Simulation summary

[LDA (VWN)] BiSbSe2Te, sheet, two layers, turned 180°, Se over Se: theoretical smallest direct gap = 0.930 eV
[HSE06@PBE] mercury(I) bromide (HgBr) (I4/mmm), uniaxially strained by -1.6% along [100]: theoretical smallest direct gap = 3.348 eV
[GGA-PBE] sodium metaphosphate (NaPO3) (R-3c), ε_biax = -3% in the (0001) plane: theoretical smallest direct gap = 3.807 eV
[r2SCAN meta-GGA] rocksalt sodium bromide, uniaxially strained by +2% along [001], zero transverse strain: theoretical smallest direct gap = 4.952 eV [experiment: unstrained NaBr (Fm-3m): band gap = 7.4 eV]
[WC] K2NiF4-type caesium tetrachlorocadmate (I4/mmm): theoretical smallest direct gap = 3.461 eV
[HSE06@PBE] Ba2LaSbO6 (C2/m), at 3 GPa: theoretical smallest direct gap = 6.136 eV
[PBE0] silver diphosphide (AgP2) (P2_1/c): theoretical smallest direct gap = 2.040 eV
[PBEsol+D3] Nowotny–Juza lithium zinc arsenide, under an applied pressure of 4 GPa: theoretical smallest direct gap = 1.160 eV [experiment: LiZnAs (F-43m) at ambient pressure: band gap = 1.51 eV]
[GGA-PBE] LiNbO3-type MgTiO3 (R3c): theoretical smallest direct gap = 3.711 eV [experiment: MgTiO3 (geikielite, R-3): band gap = 3.7 eV]
[DFT-LDA] double perovskite MgLa2TiO6: theoretical smallest direct gap = 3.198 eV
[GGA-PBEsol] Ga2AlN3 (P3m1), under an applied pressure of 8 GPa: theoretical smallest direct gap = 2.583 eV [experiment: Ga2AlN3 (alloy, P63mc): band gap = 4.09 eV (film, photoluminescence peak)]
[WC] AlGaN2 (R-3m): theoretical smallest direct gap = 2.758 eV